First-principles data

According to r2SCAN, tetragonal Sr2Pd4As3P (space group P-4m2, #115) has a modulus of elasticity in shear of 31.7 GPa, a Young's modulus E of 85.9 GPa, a Poisson's ratio of 0.35, a density of 7.27 g cm⁻³, a modulus of hydrostatic compression of 97.0 GPa and a universal anisotropy of 0.12.

At the HSE06 + SOC level, hole carriers in zinc-blende ZnS (space group F-43m, #216) shows a Seebeck coefficient at 900 K and a carrier concentration of 1e+18 cm⁻³ of 734 μV/K, a Seebeck coefficient at 900 K and a carrier concentration of 1e+19 cm⁻³ of 536 μV/K, a Seebeck coefficient at 900 K and a carrier concentration of 1e+20 cm⁻³ of 340 μV/K and a Seebeck coefficient at 900 K and a carrier concentration of 1e+21 cm⁻³ of 158 μV/K.

According to r2SCAN, cubic Ba6Sr2RhPt (space group Fm-3m, #225) has an imaginary part of the dielectric constant due to interband transitions at 3 eV of 5.7 and an imaginary part of the dielectric constant due to interband transitions at 5 eV of 1.9.

At the r2SCAN shifted to the HSE06 gap level, triclinic HgZn2PuO6 (space group P1, #1) shows a n∞ of 2.17, a high-frequency dielectric constant ε∞ of 4.70, a n(589 nm) of 2.29, a long-wavelength birefringence of 0.190, a birefringence value (Δn) at λ = 589 nm of 0.204 and an optical absorption edge at 1 μm⁻¹ (direct transitions only) of 2.55 eV.

According to HSE06+BSE, rhombohedral MoBiF6 (space group R-3, #148) has a binding energy Eb of the lowest-energy direct exciton of 3.418 eV and a first bright exciton energy EX of 2.895 eV.

According to r2SCAN+rVV10, rhombohedral CsHoS2 (space group R-3m, #166) has a Cs 5p orbital occupancy per atom of 5.9, a Cs 5p-band center vs. VBM (occupied states) of -8.04 eV, a Ho 5d orbital occupancy per atom of 1.8, a S 3p orbital occupancy per atom of 4.9 and a S 3p-band center vs. VBM (occupied states) of -1.43 eV.

At the r2SCAN level, cubic Sc3Ni20B6 (space group Fm-3m, #225) shows an imaginary part of the dielectric constant due to interband transitions at 0.5 eV of 82, an imaginary part of the dielectric constant due to interband transitions at 0.75 eV of 73, an imaginary part of the dielectric constant due to interband transitions at 1 eV of 40, an imaginary part of the dielectric constant due to interband transitions at 1.25 eV of 29, an imaginary part of the dielectric constant due to interband transitions at 1.5 eV of 29 and an imaginary part of the dielectric constant due to interband transitions at 2 eV of 22.

According to r2SCAN shifted to the HSE06 gap, Np(P2S6)2 (space group I41/a) has a theoretical E_onset − Eg of 0.04 eV, an optical absorption edge at 10 μm⁻¹ (direct transitions only) of 3.51 eV, an absorption coefficient at 589 nm from direct transitions of 0.00 per μm and an ideal solar conversion efficiency of a 0.5 micron thick PV cell without phonon-assisted absorption of 16.2 %.

According to r2SCAN+rVV10, CuS2F (space group C2221) (remark: without LO-TO splitting) has a top zone-centre optical mode of 655 1/cm.

At the r2SCAN level, As_(Ge,Si) at the NiSi0.5Ge0.5(010)/Si0.5Ge0.5(001) interface (1.62·10¹⁴ at./cm²) (remark: a nearly equal site gives another shift; an idealized interface; this method failed its lab check) shows a relative energy (Si site in bulk-like Si0.5Ge0.5 vs. main interface site) of 0.74 eV, a relative energy (Ge site in bulk-like Si0.5Ge0.5 vs. main interface site) of 0.67 eV, a dopant energy when replacing germanium in the seventh atomic layer on the Si0.5Ge0.5 side, referenced to the principal interface site of 0.54 eV, an energy relative to the main interface site (Si site, third atomic layer of Si0.5Ge0.5) of 0.18 eV, a site energy when replacing silicon in the second atomic layer of Si0.5Ge0.5, with the main interface site taken as zero of 0.03 eV and a site energy w.r.t. the main interface site (substituting for Ge, 1st Si0.5Ge0.5 atomic layer) of 0.00 eV.

According to SevenNet-l3i5 (machine-learned potential), CaLa2HfO6 (space group R3) has an elastic stiffness constant C44 of 51.65 GPa, a Poisson's ratio (Voigt–Reuss–Hill average) of 0.282, a polycrystalline longitudinal sound velocity of 5.195 km s⁻¹, a polycrystalline shear wave velocity of 2.862 km s⁻¹ and a Debye temperature (elastic) of 383.4 K.

At the r2SCAN + SOC level, hole carriers in rhombohedral As2Se2S (space group R-3m, #166) (remark: The undoped crystal's own electrons and holes change the coefficient by 10 μV/K or more up to 10¹⁸ per cm³ at 600 K and up to 10¹⁹ at 900 K, and the second set's often at heavier doping and lower temperature too. Those values hang on the gap, and on giving electrons and holes the same relaxation time. r2SCAN usually makes a gap too narrow. HSE06 gives these bands a gap of 0.80 eV) shows a Seebeck coefficient at 600 K and a carrier concentration of 1e+18 cm⁻³ of 610 μV/K, a Seebeck coefficient at 600 K and a carrier concentration of 1e+19 cm⁻³ of 461 μV/K, a Seebeck coefficient at 600 K and a carrier concentration of 1e+20 cm⁻³ of 270 μV/K and a Seebeck coefficient at 600 K and a carrier concentration of 1e+21 cm⁻³ of 106 μV/K.

At the r2SCAN level, orthorhombic NbPdPt2 (space group Pmmn, #59) shows an electronic density of states at the Fermi level N(EF) of 0.45 per eV per atom.

At the PBEsol level, monoclinic CaH4S2Br2 (space group C2/m, #12) shows a lowest optical-branch frequency at the BZ center (negative for an imaginary mode) of -205.0 1/cm, an average high-frequency dielectric constant of 3.200 and a static refractive index n(0) averaged over directions of 1.789.

According to r2SCAN+rVV10, the (11-1) facet of monoclinic Cu2HgGeTe2Se2 (space group C2, #5) has an E_surf of 0.51 J m⁻².

At the r2SCAN level, hexagonal Ti4InC2Sb (space group P-6m2, #187) shows a spectral reflectance R(λ) at 450 nm of 41 %, a spectral reflectance R(λ) at 550 nm of 49 %, a spectral reflectance R(λ) at 633 nm of 56 % and a spectral reflectance R(λ) at 650 nm of 57 %.

According to DD-RSH-CAM, a tantalum dopant on an aluminum site in YAG (Y3Al5O12) (Wyckoff position 16a (0, 0, 0)) (remark: further charges may be stable) has a spectral width of the emission at room temperature (h⁺ capture, initial q = +1) of 0.81 eV.

According to r2SCAN+rVV10, trigonal CsHgScBr6 (space group P312, #149) has a magnitude of the Sc quadrupole coupling constant of 2.01 MHz, a highest nuclear quadrupole resonance frequency of scandium of 0.431 MHz, a zz component of the Br electric-field-gradient tensor in its principal axis system of -15.5 ×10²¹ V/m², an EFG asymmetry parameter η at the Br site of 0.57, a magnitude of the Br quadrupole coupling constant of 116 MHz and a highest nuclear quadrupole resonance frequency of bromine of 60.9 MHz.

According to DD-RSH-CAM, a selenium monovacancy in hexagonal Y3CuGeSe7 (space group P6_3, #173) (Wyckoff 6c, x = 0.09, y = 0.57, z = 0.75) (remark: further charges may be stable) has a (0/+2) transition level above the valence band of 0.91 eV and a (0/+2) transition level below the conduction band of 1.41 eV.

When LiTaO3 (rhombohedral, R3c) is measured, the formation enthalpy is -1416 kJ/mol (powder, 298 K, oxide melt solution calorimetry with thermochemical cycle). At the r2SCAN level, LiTaO3 (space group P-1) shows a formation enthalpy of -2.88 eV atom⁻¹.

At the PBEsol level, monoclinic InGaB2P3Sb (space group Cm, #8) (in the InGaB2As3Sb lattice) shows a lowest optical-branch frequency at the BZ center (negative for an imaginary mode) of 52.22 1/cm.

At the r2SCAN shifted to the HSE06 gap level, monoclinic Ba2Zr3O8 (space group C2/m, #12) shows an optical absorption edge at 1 μm⁻¹ (direct transitions only) of 5.78 eV, a theoretical E_onset − Eg of 0.33 eV, an optical absorption edge at 10 μm⁻¹ (direct transitions only) of 6.14 eV, an absorption coefficient at 589 nm from direct transitions of 0.00 per μm and an ideal solar conversion efficiency of a 0.5 micron thick PV cell without phonon-assisted absorption of 0.0 %.

According to r2SCAN+rVV10 with HSE06 band edges, P4_2/mmc PtS (100) grown on P6_3/mmc MoTe2 (0001) has a valence-band edge of PtS above that of MoTe2 of 0.516 eV and a conduction-band edge of PtS above that of MoTe2 of 0.874 eV.

According to rVV10, Co substituting for Nb (site 2 of 2) in NbSe2 (space group P63/mmc) (1 in 12) has a density of states N(E) averaged over approximately EF ± 0.4 eV of 0.672 states/eV per atom, a spin polarization ratio near the Fermi energy of 5.29 % and a highest spin magnetic moment among all atomic sites of 0.511 Bohr magnetons.

According to r2SCAN, tetragonal LaY14Zr (space group P4/mmm, #123) has a net magnetization of 0.00 Bohr magnetons per atom.

According to r2SCAN+rVV10, orthorhombic BaSrMnS3 (space group Pnma, #62) has a √⟨u²⟩ per Cartesian component for Ba at 0 K of 0.039 angstrom, a √⟨u²⟩ per Cartesian component for Sr at 0 K of 0.044 angstrom, a √⟨u²⟩ per Cartesian component for Mn at 0 K of 0.047 angstrom and a √⟨u²⟩ per Cartesian component for S at 0 K of 0.054 angstrom.

At the r2SCAN level, tetragonal VRh6Zn (space group P4/mmm, #123) shows a bulk modulus B0 of 249 GPa.

According to HSE06, monoclinic Ba2Nb2O7 (space group C2/m, #12) has a lowest optical-branch frequency at the BZ center (negative for an imaginary mode) of 59.80 1/cm.

At the r2SCAN+U level, monoclinic Ba4CePu3O12 (space group Cm, #8) shows a Pu 6d orbital occupancy per atom of 1.5, a Pu 6d-band center vs. VBM (occupied states) of -3.65 eV, a Pu 5f orbital occupancy per atom of 4.8, a Pu 5f-band center vs. VBM (occupied states) of -1.46 eV, an O 2p orbital occupancy per atom of 4.9 and an O 2p-band center vs. VBM (occupied states) of -2.87 eV.

According to r2SCAN, hexagonal CaPdCu4 (space group P-6m2, #187) has a modulus of elasticity in shear of 45.4 GPa, a Young's modulus E of 120 GPa, a Poisson's ratio of 0.32, a density of 7.24 g cm⁻³, a modulus of hydrostatic compression of 109 GPa and a universal anisotropy of 0.10.

According to HSE06, CaAl2Si2O8 (space group P21) has a theoretical band gap Eg of 6.63 eV.

At the r2SCAN+U level, cubic NaTl2MoF6 (space group Fm-3m, #225) shows a net magnetization of 0.30 Bohr magnetons per atom.